First-principles data

RbAg₄Cu₃F₁₂ (space group Im-3) / r2SCAN+U / per-atom electron population of the occupied Rb(4p) states: 6.0 / barycentre of the filled part of the Rb 4p band referenced to the Fermi energy: -9.75 eV / per-atom electron population of the occupied Ag(4d) states: 9.8 / barycentre of the filled part of the Ag 4d band referenced to the Fermi energy: -1.56 eV / per-atom electron population of the occupied Cu(3d) states: 9.1 / barycentre of the filled part of the Cu 3d band referenced to the Fermi energy: -4.15 eV
zinkosite (ZnSO₄), neutral sulfur monovacancy, μ_S at the S-rich limit / r²SCAN / Δμ_tot: 0.0 μ_B
amorphous Si64Mg29Al7 oxide / r2SCAN+rVV10 (remark: a learned potential made the glass; this method failed its lab check; its conductivities tend to be low) / harmonic (Allen-Feldman) thermal conductivity at 100 K: 0.472 W m-1 K-1 / harmonic (Allen-Feldman) thermal conductivity at 150 K: 0.679 W m-1 K-1 / harmonic (Allen-Feldman) thermal conductivity at 200 K: 0.822 W m-1 K-1 / harmonic (Allen-Feldman) thermal conductivity at 250 K: 0.924 W m-1 K-1 / harmonic (Allen-Feldman) thermal conductivity at 400 K: 1.10 W m-1 K-1 / harmonic (Allen-Feldman) thermal conductivity at 500 K: 1.16 W m-1 K-1
VCr₅ (space group Cmmm) / HISS / D(E) averaged from about 0.2 eV below to about 0.2 eV above E_F: 0.401 states/eV per atom
Co₂IrZn (space group P4/mmm) / HSE / V/N: 13.2 Å³/atom
Rb₂LiNF₆ (space group Fm-3m) / DD-r2SCANH / computed E_gap: 5.99 eV
Cs₆SnCl₈ (space group R-3) / r2SCAN+rVV10 / occupied Cl 3p band centre relative to the VBM: -1.84 eV
MgNiP4O12 (space group C2/c) / r2SCAN+U / hole effective mass along [001]: 3.0 m₀ / m_h* along b: 4.3 m₀
CsCO₂F (space group P2₁/m) / diffusion Monte Carlo on cohesion (with LDA's fixed nodes) / DMC cohesive energy: 4.88 eV atom⁻¹
CrF₃ (space group R-3c) / rVV10 / spin contribution to the Cr magnetic moment: 2.31 μ_B; vs measured: ordered moment 3 μB (rhombohedral VF3 type, for Cr, neutron diffraction)
GaAl₂BC₃ (space group P6₃/mmc) / r2SCAN+rVV10 / magnetic moment: 0.00 μB/atom
thenardite-type Cd₂SiO₄ / B3LYP, Reuss's bound, as under hydrostatic pressure / bulk modulus K: 106 GPa; vs measured: bulk modulus 119.5 GPa (by diffraction, on a single crystal)
C₆H₅K₂NaO₇ (space group P-1), (010) slab, K-terminated, with 2 O beneath, from the bulk band edges / r2SCAN+rVV10 / surface ionisation energy: 4.91 eV
LaPt₂SnSb (space group P4/nmm) / r²SCAN / ε_2^inter(0.5 eV): 38 / ε_2^inter(0.75 eV): 29 / ε_2^inter(1 eV): 19 / ε_2^inter(1.25 eV): 15 / ε_2^inter(1.5 eV): 14 / ε_2^inter(2 eV): 15
glassy In₀.₂Ge₀.₂₄Te₀.₅₆ / r2SCAN+rVV10 (remark: a learned potential made the glass; its conductivities tend to be high) / k_min(300 K) in the Cahill-Pohl model: 0.29 W m-1 K-1 / high-temperature limit of the Cahill-Pohl minimum thermal conductivity: 0.29 W m-1 K-1 / P-wave velocity V_P: 2.54 km s⁻¹ / transverse sound speed c_T: 1.39 km s⁻¹
C₁₈H₃₆B₂₀Cu₂ (space group P-1) / r2SCAN+rVV10 / energy spacing of the two uppermost valence bands: 0.06 eV
Ba₅SrPt₃ (space group P2/m) / r²SCAN / orbital-resolved DOS at E_F for Ba 5d (eV⁻¹ per Ba atom): 0.31 / orbital-resolved DOS at E_F for Sr 4d (eV⁻¹ per Sr atom): 0.28 / orbital-resolved DOS at E_F for Pt 5d (eV⁻¹ per Pt atom): 0.033
LiB (space group P63/mmc) / r²SCAN / D(E) averaged from about 0.2 eV below to about 0.2 eV above E_F: 0.152 states/eV per atom
LiCaMgSiN₃ (space group C2/m) / HSE / clamped-ion dielectric permittivity ε(∞): 4.27 / n: 2.07 / n_max − n_min: 0.054 / reflectance in the transparent region below the gap: 0.121 / electronic polarizability volume: 10.1 Å³ per formula unit
V2FeCo9 (space group P4/mmm) / r²SCAN / ε_2^inter(3 eV): 27 / ε_2^inter(5 eV): 5.3
Hf (space group Cmcm) / r²SCAN / ε_2^inter(3 eV): 16 / ε_2^inter(5 eV): 8.4
MoSi2-type Ti2Pd (space group I4/mmm) / r²SCAN / r.m.s. amplitude of thermal vibration of Ti along the c-axis at T = 298 K: 0.072 Å / rms displacement of Ti perpendicular to c at 298 K: 0.068 Å / r.m.s. amplitude of thermal vibration of Pd along the c-axis at T = 298 K: 0.085 Å / rms displacement of Pd perpendicular to c at 298 K: 0.088 Å
CaAuCdIn (space group Cmc2₁) / r²SCAN / ε_2^inter(3 eV): 14 / ε_2^inter(5 eV): 3.4
ordered Hg₀.₅Cd₀.₅S (space group Pmn2₁), T/K = 300 / r2SCAN+rVV10 / upper cut-off frequency enclosing 50% of the integrated spectral thermal conductivity κ(ω): 51 cm-1 / upper cut-off frequency enclosing 90% of the integrated spectral thermal conductivity κ(ω): 114 cm-1